RbK2GdV2O8 (P-3m1) by DFT (r2SCAN) -> volume 17 Å³/atom [experiment: volume 17.03 Å³/atom (diffraction)]
ordered BaAl2Si1.5Ge0.5 (P-4m2, #115) by SG4 -> volume 21 Å³/atom
FeRu2Rh (I-4m2) by DFT (PBEsol) (remark: not the ground state) -> volume 13 Å³/atom
Ba3AlN3 (P-1) by hybrid DFT (HSE06) -> volume 21 Å³/atom
ordered InAlAs0.5P2.5 (I-4m2, #119) by OFR2 -> volume 23 Å³/atom
ordered Ba0.5Ca0.5 (Pmmn, #59) by DFT (PBEsol) -> volume 48 Å³/atom
ordered Mg0.5Zn0.5Se0.5Te0.5 (Pmm2, #25) by DFT (PBEsol) -> volume 27 Å³/atom
Hf3ZrCN2 (R3m), +1.5% uniaxial strain along [11-20] by DFT (PBEsol) -> volume 13 Å³/atom
ordered In0.5Al0.5P0.5As0.5 (P3m1, #156) by AM05 -> volume 25 Å³/atom
niobium tungsten oxide (NbWO5) (P4/n, #85) by r²SCAN+U -> volume 14 Å³/atom
molybdenum tungsten boride (MoWB) (P4/nbm, #125), superlattice period 2 + 2 by DFT (PBEsol) -> volume 12 Å³/atom
As2TlO4F (C2/m, #12) by DFT (r2SCAN) (remark: doubtful: it relaxed to a cell whose proportions differ from the given one's by over 8%) -> volume 13 Å³/atom